Calculations on Ca3MgPt3 (space group No. 63) with r2SCAN meta-GGA yield a Fermi-level DOS including spin-orbit effects of 0.36 per eV per atom and a cohesive energy E_c including the spin-orbit interaction of 4.26 eV atom⁻¹.
Calculations on HfRu2P2 (space group No. 139) with MS-PBEl yield a V/N of 14.4 Å³ per atom.
With r2SCAN + spin-orbit coupling, we obtain for K2Mg5Sn3 (space group No. 139) (remark: The undoped crystal's own electrons and holes change the coefficient by 10 μV/K or more up to 10²¹ per cm³ at 300 K, up to 10²¹ at 600 K and up to 10²¹ at 900 K, and the second set's often at heavier doping and lower temperature too. Those values, of which some even have their sign reversed, hang on the overlap, and on giving electrons and holes the same relaxation time. r2SCAN can close a real gap. HSE06 gives these bands no gap) an intrinsic Seebeck coefficient at 600 K of -29 μV K⁻¹ and an intrinsic Seebeck coefficient at 900 K of -46 μV K⁻¹.
Calculations on LuAu3 (space group Pmmn) with r2SCAN meta-GGA yield a spectral width of the indefinite-permittivity range of 0.00 eV and a mean imaginary dielectric constant ε₂ due to interband transitions at wavelengths of 800 to 2500 nm of 38.
Calculations on PdPS (space group No. 60) (at 600 K) with r2SCAN+rVV10 yield a median speed of heat-carrying phonons along the highest-κ direction of 2.8 km/s and a κ-weighted median phonon lifetime for transport along the most conductive direction of 21 ps.
Calculations on CrB-type ZrAl (space group No. 63) with r2SCAN meta-GGA yield a density ρ of 4.998 g cm⁻³, a mean nearest-neighbour (NN) spacing of 2.762 Å, a lattice parameter a of 3.374 Å, a b lattice parameter of 10.90 Å, a cell parameter along the c axis of 4.271 Å and a mean bond length between the Al site and its 9 nearest neighbours of 2.867 Å. As measured, it has a density of 5.022 g/cm³ (X-ray density) and a = 3.353, b = 10.866, c = 4.266 Å (on the paper's own axes).
With r2SCAN meta-GGA, we obtain for Hf2TiGa (space group No. 123) a shear modulus of elasticity of 60.1 GPa, a modulus of elasticity of 152 GPa, a Poisson's ratio of 0.26, a density ρ of 10.6 g cm⁻³, an inverse volume compressibility of 107 GPa and a universal anisotropy of 0.90.
Calculations on Ru2Zn2Ge (space group P4/mbm) with r2SCAN meta-GGA yield a real relative permittivity (n² − k²) at 633 nm of 8.3 and an imaginary part of the relative permittivity at 633 nm of 15.
Calculations on TaSn2 (space group No. 70) with r2SCAN meta-GGA yield a CIE 1976 lightness of 76, an a* coordinate in CIELAB color space of -1, a b* coordinate in CIELAB colour space of 2 and a C* value in CIELAB color space of 2.
With r2SCAN meta-GGA, we obtain for Pd4Ga3Si (space group No. 146) a bare intraband plasma frequency ħω_p of 4.63 eV, a lowest-energy plasmon of 17.43 eV, a solar energy absorption of an opaque layer of 45 %, a daylight transmittance of a 10 nm film of 17 %, a spectral width of the indefinite-permittivity range of 0.00 eV and a mean imaginary dielectric constant ε₂ due to interband transitions at wavelengths of 800 to 2500 nm of 19.
With r2SCAN meta-GGA, we obtain for Ag2Au (space group No. 63) a V/N of 17.4 Å³ per atom.
Calculations on Ta on AlP (110) with r2SCAN meta-GGA yield an interfacial energy γ of 0.736 J m⁻².
Calculations on HfRu3B (space group No. 221) with r2SCAN meta-GGA yield a DOS(E_F) of 0.40 per eV per atom.
Calculations on Ba5TaN5 (space group Pbcm) with r2SCAN meta-GGA yield an electric field gradient (EFG) V_zz at tantalum nuclei of -14.0 ×10²¹ V/m², an electric field gradient asymmetry η at the tantalum nucleus of 0.71, a modulus of the tantalum nuclear quadrupole coupling e²Qq/h of 1074 MHz and a highest ν_NQR(Ta) of 218 MHz.
Calculations on LaC2BrO6 (space group C2/c) with r2SCAN meta-GGA yield a VB1–VB2 splitting of 0.00 eV.
Calculations on KScGeTe3 (space group No. 11) with HSE06 hybrid DFT yield a calculated band gap E_g of 1.19 eV.